trigonal SiGe in P3m1 | PBEsol (remark: without LO-TO splitting) | highest phonon wavenumber at q = 0 (without LO–TO splitting): 462 cm^-1 [experiment: Si0.5Ge0.5 (diamond-type random alloy, Fd-3m): highest zone-centre phonon = 490 cm⁻¹ (film, 300 K, Raman scattering)]
Ni3In2Se2 in R-3m | SevenNet-0 (machine-learned potential) (remark: without LO-TO splitting) | highest phonon wavenumber at q = 0 (without LO–TO splitting): 324 cm^-1
monoclinic AlNbO4 in P2/c | PBEsol (remark: without LO-TO splitting) | highest phonon wavenumber at q = 0 (without LO–TO splitting): 831 cm^-1
monoclinic Pd4AuSn in C2/m, +1.5% uniaxial strain along [001] | HSE06 (remark: without LO-TO splitting) | highest phonon wavenumber at q = 0 (without LO–TO splitting): 198 cm^-1
wurtzite CdSe in P63mc, -1% biaxial strain in the (10-10) plane | PET-OMat-S (machine-learned potential) (remark: without LO-TO splitting) | highest phonon wavenumber at q = 0 (without LO–TO splitting): 179 cm^-1
BiCu2O4 in I41/a | r²SCAN (remark: without LO-TO splitting) | highest phonon wavenumber at q = 0 (without LO–TO splitting): 635 cm^-1
orthorhombic Cs2ZrO3 in Cmcm | r²SCAN (remark: without LO-TO splitting) | highest phonon wavenumber at q = 0 (without LO–TO splitting): 703 cm^-1
hexagonal YAu3Si2 in P6/mmm | LDA (remark: without LO-TO splitting) | highest phonon wavenumber at q = 0 (without LO–TO splitting): 341 cm^-1
In2Ga4As3Sb3 in P3m1 | r²SCAN (remark: without LO-TO splitting) | highest phonon wavenumber at q = 0 (without LO–TO splitting): 254 cm^-1
rhombohedral Ba2CoSn in R3m | PET-OMat-S (machine-learned potential) (remark: without LO-TO splitting) | highest phonon wavenumber at q = 0 (without LO–TO splitting): 172 cm^-1
SrCaLa4In2N2 in I4/mmm, +3.6% uniaxial strain along [110] | CHGNet 0.3.0 (machine-learned potential) (remark: without LO-TO splitting) | highest phonon wavenumber at q = 0 (without LO–TO splitting): 286 cm^-1
tetragonal HgF in I4/mmm | r2SCAN+D3(BJ) (remark: without LO-TO splitting) | highest phonon wavenumber at q = 0 (without LO–TO splitting): 344 cm^-1
monoclinic MnCoNi10 in C2/m | r²SCAN (remark: without LO-TO splitting) | highest phonon wavenumber at q = 0 (without LO–TO splitting): 309 cm^-1
orthorhombic VPSe in Immm, on the lattice of NbPSe | PBEsol (remark: without LO-TO splitting) | highest phonon wavenumber at q = 0 (without LO–TO splitting): 331 cm^-1
orthorhombic Mg2ZnCdSn2O8 in Imm2 | PBEsol (remark: without LO-TO splitting) | highest phonon wavenumber at q = 0 (without LO–TO splitting): 665 cm^-1
rhombohedral Na2SrPbI6 in R3 | PBEsol (remark: without LO-TO splitting) | highest phonon wavenumber at q = 0 (without LO–TO splitting): 141 cm^-1
Ti3S2Se3Te in P3m1, +1.8% shear strain between [11-20] and [1-100] | rVV10 (remark: without LO-TO splitting) | highest phonon wavenumber at q = 0 (without LO–TO splitting): 332 cm^-1
cubic TiFeNiAl in F-43m, +4.5% biaxial strain in the (001) plane, other dimensions held | PBEsol (remark: without LO-TO splitting) | highest phonon wavenumber at q = 0 (without LO–TO splitting): 321 cm^-1
inverse spinel Mg2TiO4 in Imma | r²SCAN (remark: has imaginary modes; without LO-TO splitting) | highest phonon wavenumber at q = 0 (without LO–TO splitting): 702 cm^-1 [experiment: Mg2TiO4 (alloy, Fd-3m): highest zone-centre phonon = 728 cm⁻¹ (Raman spectroscopy)]
Cd2Hg2Se3Te in R3m | PET-OMAD-S (machine-learned potential) (remark: without LO-TO splitting) | highest phonon wavenumber at q = 0 (without LO–TO splitting): 187 cm^-1
rhombohedral Al5PAs3Sb in R3m | PET-OMat-S (machine-learned potential) (remark: without LO-TO splitting) | highest phonon wavenumber at q = 0 (without LO–TO splitting): 424 cm^-1
orthorhombic Y2Ru2Ga in Immm | PBEsol (remark: without LO-TO splitting) | highest phonon wavenumber at q = 0 (without LO–TO splitting): 224 cm^-1
HfRh2Pd in P4/mmm | HSE06 (remark: without LO-TO splitting) | highest phonon wavenumber at q = 0 (without LO–TO splitting): 223 cm^-1
LiNbO3-type MgTiO3 in R3c, +1% biaxial strain in the (10-10) plane | PBEsol (remark: without LO-TO splitting) | highest phonon wavenumber at q = 0 (without LO–TO splitting): 776 cm^-1 [experiment: unstrained MgTiO3 (R-3): highest zone-centre phonon = 714 cm⁻¹ (powder, 293 K, Raman spectroscopy)]
tetragonal Rb2BaPt2(CN)8 in P4/mmm | r²SCAN (remark: without LO-TO splitting) | highest phonon wavenumber at q = 0 (without LO–TO splitting): 2230 cm^-1
tetragonal LaCr2Si2C in P4/mmm, +1% uniaxial strain along [001] | HSE06 (remark: without LO-TO splitting) | highest phonon wavenumber at q = 0 (without LO–TO splitting): 506 cm^-1
rhombohedral CsNa2InCl6 in R3 | r²SCAN (remark: without LO-TO splitting) | highest phonon wavenumber at q = 0 (without LO–TO splitting): 271 cm^-1
Y3Tl in Pm-3m, +0.75% biaxial strain in the (111) plane | HSE06 (remark: without LO-TO splitting) | highest phonon wavenumber at q = 0 (without LO–TO splitting): 168 cm^-1
TiNiGe in P-6m2 | HSE06 (remark: without LO-TO splitting) | highest phonon wavenumber at q = 0 (without LO–TO splitting): 298 cm^-1
olivine Mn2GeS4 | r²SCAN (remark: without LO-TO splitting) | highest phonon wavenumber at q = 0 (without LO–TO splitting): 417 cm^-1
rhombohedral CaCdAl4Ge2 in R-3m | PET-OMat-S (machine-learned potential) (remark: without LO-TO splitting) | highest phonon wavenumber at q = 0 (without LO–TO splitting): 265 cm^-1
rhombohedral In4GaP3As2 in R3m, +3% uniaxial strain along [11-20] | MACE-MPA-0 (machine-learned potential) (remark: without LO-TO splitting) | highest phonon wavenumber at q = 0 (without LO–TO splitting): 326 cm^-1